Simulation summary

Compound; Symmetry; System; Functional; Result; lab value
Sc2Ru3Zn; R-3m; -; r²SCAN; "field gradient Vzz (Sc) -0.90 ×10²¹ V/m²; field gradient's asymmetry (Sc) 0.00; quadrupole coupling size (Sc) 4.80 MHz; highest NQR line (Sc) 1.03 MHz; field gradient Vzz (Ru) -4.88 ×10²¹ V/m²; field gradient's asymmetry (Ru) 0.75"; -
NbPdTi2(110); P4/mmm; film 6.7 angstroms in thickness; r²SCAN; density of states within about 0.2 eV of the Fermi level 1.486 states/eV per atom; -
GeO2; Ima2; -; GGA-PBEsol; "lowest optical phonon at the zone centre (negative if imaginary) 74.47 cm⁻¹; mean electronic relative permittivity 2.470; long-wavelength refractive index (mean over directions) 1.571"; "GeO2 (P42/mnm): electronic permittivity 4.4 (along c); GeO2 (amorphous): refractive index 1.6176 (at 486 nm)"
Ag2F8Mg3; C2/m; -; r²SCAN; "electron Frohlich coupling 3.71; electron polaron binding 183 meV; electron polaron mass 1.4 m_e; mean longitudinal polar phonon 47 meV"; -